crystal & space group & case & theory & result & experiment \\
\hline
rhombohedral Ca2ScBiO6 & R-3 & - & optPBE-vdW & softest optical mode frequency at q = 0 (negative if unstable) 59.96 cm-1 & - \\
tetragonal ordered In0.4Al0.6P & I-4m2 & at 3 GPa & HISS & average volume per atom 21 Å³ per atom & - \\
film of tetragonal MgAs4(100) on cubic SiGe(110) & - & - & r2SCAN+rVV10 & ideal work of separation (W_sep) 1.13 J m⁻²; minimum interfacial distance 2.34 Å; interface dipole (ID) -0.91 eV & - \\
Y6CrTe2 & P-62m & - & r2SCAN+rVV10 & DOS at the Fermi level (SOC included) 0.62 per eV per atom & - \\
hexagonal gadolinium sesquioxide & - & - & WC & total magnetic moment per atom 2.8 μ_B/atom & - \\
alpha-aluminum orthoarsenate & - & - & DFT-r2SCAN & softest optical mode frequency at q = 0 (negative if unstable) 48.99 cm-1; direction-averaged optical dielectric constant 2.565; long-wavelength refractive index n_∞ averaged over polarisation directions 1.602; birefringence Δn (n_e − n_o) 0.014 & refractive index = 1.596 (trigonal, at 589.6 nm) \\
Hg4BeSe5 & I-4 & F on Se's site, site 8g at 0.08 0.82 0.79, in the growth that favours it most & r2SCAN+rVV10 with HSE06 band edges & formation energy for E_F in the middle of the band gap 1.10 eV & - \\
AlB2-type MgB2 & P6/mmm & - & vdW-DF3-opt2 & orientation-averaged shear modulus G 121 GPa; Young's modulus of a randomly oriented polycrystal 285 GPa; Poisson coefficient ν in the isotropic approximation 0.184; elastic tensor component C11 428 GPa; elastic tensor component C12 59.1 GPa; elastic tensor component C13 37.6 GPa & shear modulus = 115.6 GPa (polycrystal, 295 K, resonant ultrasound spectroscopy), Young's modulus = 385 GPa (single crystal, 60 mN load, inclusion grains in sintered sample, nanoindentation), Poisson's ratio = 0.183 (ceramic, resonant ultrasound spectroscopy) \\
Zr2SbP & P63/mmc & - & DFT-r2SCAN & Tc with μ* = 0.10 0.00 K; Tc with μ* = 0.16 0.00 K & - \\
cubic Ba2HfZrO6 & Fm-3m & -3% biaxial strain in the (001) plane & DFT-r2SCAN & density ρ 7.579 g/cm³; average nearest-neighbor distance 2.211 Å; shortest Zr–neighbor distance in the first coordination shell 2.039 Å; d_max from Zr to its first coordination shell 2.144 Å; out-of-plane strain normal to (001) 1.724 % & - \\
Sc5As4Te & Immm & (001) surface, ending in half a plane of ScTe over As & DFT-r2SCAN & work function 3.5 eV & - \\
TiMo3S4Te4 & P3m1 & +1% uniaxial strain along [11-20], other dimensions held & r2SCAN+D3(BJ) & softest optical mode frequency at q = 0 (negative if unstable) 15.52 cm-1 & - \\
A15 molybdenum & - & (0 0 1) slab, 3.1 Å film & DFT-HSE06 & theoretical E_g 0.0 eV & bulk Mo (Im-3m): band gap = 0 eV (a metal, no gap) \\
triclinic KCu2HfBr8 & P-1 & - & r2SCAN+rVV10 & total magnetic moment per atom 0.0 μ_B/atom & - \\
Sc6Pd5Ge & Immm & - & DFT-r2SCAN & ε_2 at 3 eV excluding the intraband (Drude) term 6.2; ε_2 at 5 eV excluding the intraband (Drude) term 14 & - \\
SrCdO2 & Pnma & - & DFT-HSE06 & theoretical direct gap E_g,dir 2.111 eV & - \\